DFT results

compound; space group; case; lab value; functional; remark; result
BiBr2F; Immm; -; -; HSE06; -; theoretical minimum direct band gap 3.59 eV
K2PdC2; P-3m1; +0.5% uniaxial strain along [0001]; -; GLLB-SC; doubtful; harmonic average of the effective mass of holes over crystal directions 0.779 mₑ
trigonal TiMoS2Se2; #156; neutral antisite Ti on the Mo sublattice, 24 atoms per supercell; -; PBE+D3(BJ); -; density of states within about 0.4 eV of the Fermi energy 0.505 states/eV per atom
cubic CsI; #225; -; CsI (Pm-3m): bulk modulus = 12.2 GPa; revTPSS; -; bulk modulus 8 GPa
vacancy-ordered double perovskite Cs2PdBr6; Fm-3m; -; -; optB86b-vdW; -; "mass density 4.79 g cm⁻³; formation energy ΔE_cp relative to the most competing phases -52 meV/atom"
hexagonal close-packed Zr; -; at a pressure of 2 GPa; "Zr (P63/mmc) at ambient pressure: resistivity = 42.9 μΩ cm (298 K); Zr (hcp, P63/mmc) at ambient pressure: resistivity = 40 μΩ cm (293 K), electron–phonon coupling constant = 0.41"; r²SCAN; -; "lowest optical phonon frequency at Γ (imaginary shown as negative) 87.13 cm^-1; phonon resistivity ρ_ph perpendicular to c at room temperature 44.06 uOhm cm; phonon contribution to the c-axis resistivity at room temperature 36.95 uOhm cm; e-ph coupling constant 0.546; electronic mean free path at room temperature 3.929 nm"
hcp Re; P63/mmc; -; -; revTPSS; -; "density of states within about 0.2 eV of the Fermi energy 0.826 states/eV per atom; mean magnitude of the group velocity on the Fermi surface 5.800 10⁵ m/s"
KPt4Ga4; I422; -; -; r²SCAN; -; "mass density 10.21 g cm⁻³; formation energy ΔE_cp relative to the most competing phases 84 meV/atom; cohesive energy (E_coh) 4.45 eV/atom; total density of states (TDOS) at E_F 0.41 per eV per atom"
Ga3AlN4; P3m1; -; Ga3AlN4 (alloy, P63mc): band gap = 3.95 eV (film, 106 nm, 300 K, spectroscopic ellipsometry); r²SCANh; -; theoretical E_g (direct) 3.545 eV
CoB2O4; I-4; double counting: following, kelvin: 600; -; PBEsol+DMFT at 600 K; -; "percentage of magnetic-ion-derived states at the poorer edge of the DMFT gap E_g, reported as 0 if E_g is zero or set by a wide band 93 %; average long-lived magnetic moment of the Co atoms from DMFT 2.9 μ_B"
2H-SnS2; -; +2% isotropic strain within the (0001) plane; SnS2 (P-3m1): band gap = 2.1 eV (n-type); HSEsol; -; theoretical energy band gap 1.78 eV
monoclinic NbTeSe; #12; -; -; r²SCAN+D4; -; theoretical energy band gap 0.00 eV
rhombohedral ScRhO3; #161; start: r²SCAN; -; G₀W₀@r²SCAN; -; "smallest direct quasiparticle gap from G0W0 on top of r2SCAN 2.50 eV; r2SCAN-based G0W0 direct–fundamental gap difference 0.06 eV"
orthorhombic PtSi (001) surface; #62; thickness t = 8.9 Å; -; GGA-PBE; doubtful: it includes the strain energy of another functional's geometry; E_surf 1.59 J m⁻²
MgZnO2; R3m; -1.5% biaxial strain in the (10-10) plane; -; GGA-PBEsol; -; "unit-cell parameter c 15.47 Å; mass density 4.324 g cm⁻³; mean nearest-neighbour distance 1.960 Å; minimum distance from Mg to its nearest neighbors 1.956 Å; distance from magnesium to the furthest atom in its first coordination sphere 1.964 Å; strain perpendicular to the (10-10) plane 1.566 %"
monoclinic Sr2GaNbO6; #12; -; Sr2GaNbO6 (I4/m): band gap = 3.8 eV (powder, diffuse reflectance); DD-r²SCANH with spin-orbit coupling; -; theoretical energy band gap 5.85 eV